Calculated properties

* CrAsSe4 (C2/m, monoclinic), parallel (FM) spin order: r2SCAN+rVV10 net spin moment 0.37 μB per atom
* HfTa6O12 (Imm2, orthorhombic): DFT (r2SCAN) (remark: the magnetic order is undecided) net spin moment 0.05 μB per atom
* FePd3 (I4/mmm): DFT (r2SCAN) net spin moment 1.04 μB per atom; vs lab value: FePd3 (Cu3Au type, Pm-3m): saturation moment per atom = 1.1 μB (polycrystal, atomically ordered, extrapolated to 0 K, magnetisation)
* Fe7Co4Ga (P-1, triclinic): DFT (r2SCAN) net spin moment 2.20 μB per atom
* AgCrTe2 (R-3m, rhombohedral), (11-20)-oriented surface, slab thickness = 5.9 Å: DFT (r2SCAN) net spin moment 0.75 μB per atom
* PrSCl (P4/nmm, tetragonal): WC net spin moment 0.67 μB per atom
* Ba4Cu (I4/m, tetragonal): DFT (r2SCAN) net spin moment 0.00 μB per atom
* Sc2Zr5GeS14 (P-1, triclinic): DFT (r2SCAN) net spin moment 0.00 μB per atom
* M'-gadolinium tantalate, +2% (001) biaxial strain, out-of-plane dimension fixed: PBEsol+SOC net spin moment 1.16 μB per atom; vs lab value: unstrained GdTaO4 (C2/c): saturation moment per atom = 1.147 μB (powder, saturating magnetisation at 2 K and 9 T)
* Mn2SnS4 (Cmmm): DFT (r2SCAN) net spin moment 0.00 μB per atom
* Zr3Ti2Fe2Pd4Sn5 (P42/nmc): DFT-PBEsol net spin moment 0.00 μB per atom
* Cs3Li2UBr9 (P-3m1, trigonal): r2SCAN+U net spin moment 0.13 μB per atom
* MgMn2Hg2Te5 (Imm2), on the lattice of MgCd2Hg2Te5: AM05+U net spin moment 1.00 μB per atom
* potassium chromium(III) sulfate (P-3, trigonal): r2SCAN+U net spin moment 0.25 μB per atom; vs lab value: saturation moment per atom = 0.25 μB (powder, 1.8 K, magnetisation against field)
* MgErIr4 (F-43m, cubic): AM05+U net spin moment 0.50 μB per atom
* PbFeCr2F8 (P-1): r2SCAN+U net spin moment 0.33 μB per atom
* Mo3CrFe6Ge2 (P3m1, trigonal): DFT (r2SCAN) net spin moment 1.34 μB per atom
* Sr2Ir, (110) thin film, t ≈ 8 Å, outermost Ir atoms replaced with Co: rev-vdW-DF2 net spin moment 0.26 μB per atom
* NaFe3(SO4)2(OH)6 (C2, monoclinic): r2SCAN+U net spin moment 0.00 μB per atom
* copper(II) sulfate (C2/c, monoclinic): r2SCAN+U net spin moment 0.00 μB per atom
* MnPdAl2 (P4/mmm, tetragonal): optB86b-vdW+SOC net spin moment 0.50 μB per atom
* K3SrNp2O9 (P-3m1, trigonal): DFT (r2SCAN) net spin moment 0.00 μB per atom
* CaBeO2 (I-42d, tetragonal): DFT (r2SCAN) net spin moment 0.00 μB per atom
* Tl2MnBr5 (P4/mmm, tetragonal): r2SCAN+U+rVV10 net spin moment 0.50 μB per atom
* SrZnAsF (P4/nmm, tetragonal): hybrid DFT (HSE06) net spin moment 0.00 μB per atom
* VWTe4 (Pmn2_1, orthorhombic): r2SCAN+rVV10 net spin moment 0.00 μB per atom
* nickel carbodiimide (R-3m, rhombohedral), -4.5% (0001) biaxial strain, out-of-plane dimension fixed: DFT (LDA) net spin moment 0.00 μB per atom
* Ni2Ir5Au2 (P-3m1): DFT (r2SCAN) (remark: the magnetic order is undecided) net spin moment 0.00 μB per atom
* Sr2CuPdCl8 (Fmmm, orthorhombic): DFT (r2SCAN) (remark: not the ground state; doubtful: two programs disagree under PBEsol) net spin moment 0.08 μB per atom